Values from experiment

Researchers measured Au3Sm3Sb4 (Au3Y3Sb4 type, I-43d, Z = 4) and found that its unit cell volume is 972.9 Å³. When TmTe (Fm-3m, 8 atoms per cell, diffraction) is measured, the unit cell volume is 254.6 Å³.